Simulation summary

| formula | space group | case | theory | remark | result | expt. |
|---|---|---|---|---|---|---|
| rhombohedral Al1 Mg1 O4 Sc1 | R3m | neutral Sc-on-Mg antisite defect, 28-atom simulation cell | PBEsol | - | calculated largest energy gap near the Fermi level 4.175 eV; calculated HOMO-LUMO energy gap ΔEHL 0.000 eV | - |
| tetragonal Al2 Hg1 S4 | I4₁/amd | Tl-on-Hg substitution, 1 out of 4 | HSE06 | doubtful | calculated largest energy gap near the Fermi level 0.901 eV; net spin magnetic moment per cell 0.494 μ_B; largest local spin magnetic moment μ_spin 0.133 μ_B | - |
| monoclinic Be5 O6 Zn1 | Cm | neutral O vacancy defect (site 1 of 6), 36-atom simulation cell | PBE0+D4 | - | calculated largest energy gap near the Fermi level 4.988 eV; calculated HOMO-LUMO energy gap ΔEHL 4.988 eV | - |
| orthorhombic K1 Li2 Na1 Te2 | Pmma | - | HSE06@PBE | - | calculated largest energy gap near the Fermi level 2.792 eV; calculated HOMO-LUMO energy gap ΔEHL 2.792 eV | - |
| delafossite AgAlO₂ | R3̄m | - | r²SCAN | - | calculated largest energy gap near the Fermi level 1.730 eV; calculated HOMO-LUMO energy gap ΔEHL 1.730 eV | optical gap 3.6 eV (powder, diffuse reflectance) |
| InGaS2 | R3m | - | PBE+D3(BJ) | - | calculated largest energy gap near the Fermi level 0.955 eV; calculated HOMO-LUMO energy gap ΔEHL 0.955 eV | - |
| orthorhombic Al5 As1 Ga1 P5 | Pmm2 | neutral Al-on-P antisite defect (next to 2 Al and 2 Ga), 24-atom simulation cell | HSE06 | doubtful: the moment doesn't fit the electron count, so bands are partly filled on this k-mesh | calculated largest energy gap near the Fermi level 0.311 eV; calculated HOMO-LUMO energy gap ΔEHL 0.000 eV; net spin magnetic moment per cell 1.5 μ_B; largest local spin magnetic moment μ_spin 0.138 μ_B | - |
| monoclinic Cl8 Hf1 Ti1 | P2 | I-on-Cl substitution (site 4 of 4), 1 out of 24 | HSE06 | - | calculated largest energy gap near the Fermi level 2.818 eV; calculated HOMO-LUMO energy gap ΔEHL 2.818 eV | - |
| monoclinic Bi3 Sb1 Te6 | Cm | - | HSE06 | - | calculated largest energy gap near the Fermi level 0.461 eV; calculated HOMO-LUMO energy gap ΔEHL 0.461 eV | - |
| rhombohedral Br2 Cd1 P2 Y2 | R3m | Se-on-Br substitution (3-fold site), 12.5% Se substitution | r²SCAN | doubtful | calculated largest energy gap near the Fermi level 0.595 eV | - |
| antiferrodistortive SrTiO₃ | - | In-on-Ti substitution, 1 out of 8 | PBEsol | - | calculated largest energy gap near the Fermi level 1.939 eV; calculated HOMO-LUMO energy gap ΔEHL 0.000 eV | undoped SrTiO3 (perovskite, I4/mcm): band gap 3.26 eV (single crystal, 3 K, optical absorption) |
| β-NaBH₄ | P4₂/nmc | neutral Na vacancy defect, 24-atom simulation cell | PBE0@PBE | - | calculated largest energy gap near the Fermi level 3.846 eV; calculated HOMO-LUMO energy gap ΔEHL 2.862 eV; net spin magnetic moment per cell 1 μ_B; largest local spin magnetic moment μ_spin 0.075 μ_B | - |